formula	space group	method	result	lab value
Zn2CrTa2O8	P-1	DFT-HSE06	sizes of the largest moments within atomic spheres (Cr) 3.10 μB	-
Ac$_2$U$_2$O$_7$	Fd$\bar{3}$m, no. 227	DFT-HSE06	sizes of the largest moments within atomic spheres (U) 1.66 μB	-
NiP$_2$O$_7$	C2, no. 5	DFT-HSE06	sizes of the largest moments within atomic spheres (Ni) 1.78 μB; sizes of the largest moments within atomic spheres (O) 0.29 μB	-
Ba4NiOs2O12	R-3m	DFT-HSE06	sizes of the largest moments within atomic spheres (Ni) 1.75 μB; sizes of the largest moments within atomic spheres (Os) 0.42 μB; sizes of the largest moments within atomic spheres (O) 0.11 μB	-
AgMn2Cl6	P-31m	DFT-HSE06	sizes of the largest moments within atomic spheres (Mn) 4.36 μB; sizes of the largest moments within atomic spheres (Ag) 0.19 μB	-
Ni(HSeO$_3$)$_2$·4H$_2$O	C2/c, no. 15	DFT-HSE06	sizes of the largest moments within atomic spheres (Ni) 1.74 μB	-
Ni$_{11}$Ge$_2$Te$_4$	P4mm, no. 99	DFT-HSE06	sizes of the largest moments within atomic spheres (Ni) 0.76 μB	-
SrHgF5	C2/c	DFT-HSE06	sizes of the largest moments within atomic spheres (Hg) 0.36 μB; sizes of the largest moments within atomic spheres (F) 0.17 μB	-
YbNb(BO$_3$)$_2$	R$\bar{3}$, no. 148	DFT-HSE06	sizes of the largest moments within atomic spheres (Nb) 0.80 μB; sizes of the largest moments within atomic spheres (Yb) 0.55 μB	-
LiTlFeBr4	I-4	DFT-HSE06	sizes of the largest moments within atomic spheres (Fe) 3.58 μB	-
Cs6Fe2O5	C2/m	DFT-HSE06	sizes of the largest moments within atomic spheres (Fe) 3.25 μB; sizes of the largest moments within atomic spheres (O) 0.13 μB	-
CsPb2MnCl8	P-1	DFT-HSE06	sizes of the largest moments within atomic spheres (Mn) 3.73 μB	-
CoRhTeO6	P-31c	DFT-HSE06	sizes of the largest moments within atomic spheres (Co) 2.67 μB; sizes of the largest moments within atomic spheres (Rh) 0.57 μB	-
SrCo$_2$(PO$_4$)$_2$	P$\bar{1}$, no. 2	DFT-HSE06	sizes of the largest moments within atomic spheres (Co) 2.60 μB	-
Ag$_3$Mg$_2$(PO$_4$)$_3$	C2/c, no. 15	DFT-HSE06	sizes of the largest moments within atomic spheres (Ag) 0.52 μB; sizes of the largest moments within atomic spheres (O) 0.10 μB	-
KCu$_4$MgV$_3$O$_{13}$	P2$_1$/m, no. 11	DFT-HSE06	sizes of the largest moments within atomic spheres (Cu) 0.75 μB; sizes of the largest moments within atomic spheres (O) 0.17 μB	-
K$_2$CuCl$_2$F$_2$	Cmce, no. 64	DFT-HSE06	sizes of the largest moments within atomic spheres (Cu) 0.75 μB	-
SrFeF$_4$	C2/c, no. 15	DFT-HSE06	sizes of the largest moments within atomic spheres (Fe) 3.45 μB	-
K$_4$AgMg$_3$F$_{12}$	Im$\bar{3}$m, no. 229	DFT-HSE06	sizes of the largest moments within atomic spheres (Ag) 0.65 μB	-
K$_2$IrBr$_6$	C2/m, no. 12	DFT-HSE06	sizes of the largest moments within atomic spheres (Ir) 0.62 μB	-
ZnMn$_3$O$_7$	R$\bar{3}$, no. 148	DFT-HSE06	sizes of the largest moments within atomic spheres (Mn) 2.62 μB	-
FePO$_4$	I$\bar{4}$, no. 82	DFT-HSE06	sizes of the largest moments within atomic spheres (Fe) 3.90 μB; sizes of the largest moments within atomic spheres (O) 0.11 μB	FePO4 (Pnma): ordered moment 4.15 μB (for Fe, at 2 K, by neutron diffraction, on a powder)
SrCuZn$_2$F$_8$	Cmmm, no. 65	DFT-HSE06	sizes of the largest moments within atomic spheres (Cu) 0.84 μB	-
Rb4U3NbO12	Im-3m	DFT-HSE06	sizes of the largest moments within atomic spheres (U) 0.89 μB	-